According to r2SCAN+SOC, rhombohedral NbCu3Te3S (No. 160) (remark: The undoped crystal's own electrons and holes change the coefficient by 10 μV/K or more up to 10¹⁸ per cm³ at 900 K, and the second set's often at heavier doping and lower temperature too. Those values hang on the gap, and on giving electrons and holes the same relaxation time. r2SCAN usually makes a gap too narrow. HSE06 gives these bands a gap of 1.39 eV) has an undoped electrical conductivity over relaxation time at 600 K of 0.00052 ×10¹⁸ per Ω m s and an undoped electrical conductivity over relaxation time at 900 K of 0.021 ×10¹⁸ per Ω m s.
At the DFT-r2SCAN level, triclinic VPb2O2F5 (No. 2) shows an rms displacement of Pb along the a axis at 298 K of 0.121 Å, a r.m.s. amplitude of vibration of lead parallel to the b axis at 298 K of 0.116 Å, an rms thermal displacement of Pb atoms parallel to c at 298 K of 0.116 Å, an rms displacement of V along the a axis at 298 K of 0.107 Å, a r.m.s. amplitude of vibration of vanadium parallel to the b axis at 298 K of 0.102 Å and an rms thermal displacement of V atoms parallel to c at 298 K of 0.099 Å.
At the r2SCAN+rVV10 with HSE06 band edges level, Sb on Te's site in wurtzite MgTe (P63mc) (in the growth that favours it most) shows a ΔHf (EF = E_VBM + Eg/2) of 0.80 eV.
At the DFT-PBEsol level, NbRu2In (Fm-3m) shows a density of states N(E) averaged over approximately EF ± 0.2 eV of 0.108 states/eV per atom, an arithmetic mean of the Voigt and Reuss shear moduli of 105.5 GPa, a VRH Young's modulus of 275.3 GPa, a C11 of 364.4 GPa, a C12 of 170.7 GPa and a C44 of 111.7 GPa.
According to DFT-r2SCAN, RbPbNbO4 (P21/m) has a convex hull distance ΔE_hull of 81 meV per atom, a cohesive energy (E_coh) of 5.28 eV atom⁻¹, a crystal density of 4.82 g cm⁻³ and a DFT+SOC formation energy of -2.191 eV atom⁻¹.
At the DFT-PBEsol level, L12 Pt3Sn (No. 221) shows a mean atomic volume of 16.1 Å³ per atom. Experiment gives it a volume of 16.00 Å³/atom (diffraction).
At the DFT-r2SCAN level, tetragonal Sn3GaNi4Y2 (No. 115) shows a Vzz(Y) of 2.22 ×10²¹ V/m², an asymmetry parameter of the electric field gradient at Y of 0.32, a Vzz(Ga) of -3.78 ×10²¹ V/m², an asymmetry parameter of the electric field gradient at Ga of 0.00, a magnitude of the Ga quadrupole coupling constant of 15.6 MHz and a highest zero-field quadrupole resonance frequency of the Ga nuclei of 7.81 MHz.
At the r2SCAN+rVV10 level, calcite-type ZnCO3 shows a mean atomic volume of 9.2 Å³ per atom. When it is measured, the volume is 9.39 Å³/atom (diffraction).
At the DFT-r2SCAN level, orthorhombic Ag2NO3Cl (No. 62) shows a convex hull distance ΔE_hull of 1 meV per atom, a cohesive energy (E_coh) of 3.30 eV atom⁻¹ and a crystal density of 4.99 g cm⁻³.
At the r2SCAN+rVV10 level, rhombohedral In4CdSb4S (No. 160) shows a ratio of bulk modulus to shear modulus of 2.25, a longitudinal sound velocity vL of 3.69 km/s, a transverse elastic wave velocity vt of 1.95 km/s, an average acoustic velocity of 2.18 km/s, a Debye temperature TD of 203 K and a κ_min of 0.41 W/(m K).
According to HSE06 with r2SCAN's spin-orbit shift, the PdS2/PtTe2 vdW heterojunction has a calculated band gap of PtTe2 of 0.646 eV and a calculated band gap of PdS2 of 2.214 eV.
According to DFT-r2SCAN, VPdPt (Cmcm) has a ħω_p of 3.56 eV, a root-mean-square Fermi velocity of 3.64 ×10⁵ m/s, a λ × ρ0 of 15.4 ×10⁻¹⁶ Ω m², a lowest Drude plasma frequency of 2.74 eV, a maximum plasma frequency of 4.14 eV and an electrical resistivity times electron mean free path (ρ·λ) for transport along the best axis of 11.8 ×10⁻¹⁶ Ω m².
According to r2SCAN+rVV10 with HSE06 band edges, cubic GeTe(100) on a MgRh2O4(100) substrate has a hole barrier from GeTe into MgRh2O4 of 1.44 eV and an electron barrier from MgRh2O4 into GeTe of -1.40 eV.
According to r2SCAN+rVV10, the BN/PtSSe vdW heterojunction has an areal binding energy of 15.6 meV/Å^2, an interface spacing of 3.51 Å and an interface dipole of -0.191 eV.
According to DFT-r2SCAN, U3Ir3Sb4 (I-43d) has a ħω_p of 1.19 eV, a root-mean-square Fermi velocity of 1.13 ×10⁵ m/s, a λ × ρ0 of 45.7 ×10⁻¹⁶ Ω m² and a transport spin polarisation of -52 %.
At the r2SCAN+rVV10 level, rhombohedral ScTlLi2Cl6 (No. 148) shows a Vzz(Li) of 0.006 ×10²¹ V/m², an asymmetry parameter of the electric field gradient at Li of 0.00, a magnitude of the Li quadrupole coupling constant of 0.0060 MHz, a highest zero-field quadrupole resonance frequency of the Li nuclei of 0.003 MHz, a Vzz(Tl) of -9.41 ×10²¹ V/m² and an asymmetry parameter of the electric field gradient at Tl of 0.00.